First-principles data

* rhombohedral AlZn3 (R-3m): LDA+SOC DOS near EF (about ±0.2 eV) 0.290 states/eV per atom, ⟨vF⟩ 13.80 10⁵ m/s
* trigonal SnSiTe3 (P-31m), two-dimensional crystal, 1 monolayer: N12 DOS near EF (about ±0.2 eV) 0.449 states/eV per atom
* Zr3N2 (R-3m), +2.4% uniaxial strain along [1-100], other dimensions held: rev-vdW-DF2 DOS near EF (about ±0.2 eV) 0.531 states/eV per atom
* PtNi (R-3m): PBEsol+SOC DOS near EF (about ±0.2 eV) 1.515 states/eV per atom, maximum spin magnetic moment on a single atom 0.753 μB, magnitude of the largest atomic orbital magnetic moment 0.057 μB; vs measured: Ni0.5Pt0.5 (alloy, Fm-3m): ordered moment 0.28 μB (for Ni, magnetic diffuse neutron scattering)
* tetragonal Nb3CN2 (I4/mmm): LAK DOS near EF (about ±0.2 eV) 0.459 states/eV per atom
* orthorhombic Rh2B (Pnnm), (001) face, film 6.3 angstroms in thickness: PBEsol DOS near EF (about ±0.2 eV) 1.014 states/eV per atom
* monoclinic Al3BN2As2 (Cm): optB88-vdW DOS near EF (about ±0.2 eV) 0.037 states/eV per atom
* tetragonal Gd2BiO2 (I4/mmm): BLYP+U DOS near EF (about ±0.2 eV) 0.131 states/eV per atom, spin polarization near the Fermi level -0.91 %, maximum spin magnetic moment on a single atom 6.848 μB
* Hf2TaAl (P4/mmm): HSE06 DOS near EF (about ±0.2 eV) 0.686 states/eV per atom, ⟨vF⟩ 3.126 10⁵ m/s
* Ta4CuPtAl4 (Amm2): LDA DOS near EF (about ±0.2 eV) 0.537 states/eV per atom
* tetragonal Sc2Ti2CdSb (I4mm): LDA DOS near EF (about ±0.2 eV) 1.745 states/eV per atom, maximum spin magnetic moment on a single atom 0.000 μB
* tetragonal Ti3HfCN3 (P4/mmm): LDA DOS near EF (about ±0.2 eV) 0.384 states/eV per atom
* trigonal TiWS2Se2 (P-3m1), pressurized to 6 GPa: LDA+SOC DOS near EF (about ±0.2 eV) 0.330 states/eV per atom
* tetragonal TiNbIn2 (P4/mmm): r2SCAN DOS near EF (about ±0.2 eV) 0.499 states/eV per atom, ⟨vF⟩ 4.727 10⁵ m/s, isotropically averaged Drude plasma energy 4.247 eV, Drude plasma frequency for light polarized in the basal plane 4.412 eV, ωp ∥ c 3.896 eV, direction-averaged ρλ 14.74 10⁻¹⁶ Ω m²
* orthorhombic Zr2O (Pnnm): SCAN+rVV10 DOS near EF (about ±0.2 eV) 0.416 states/eV per atom
* CaCuSn (P4/nmm): LDA DOS near EF (about ±0.2 eV) 0.475 states/eV per atom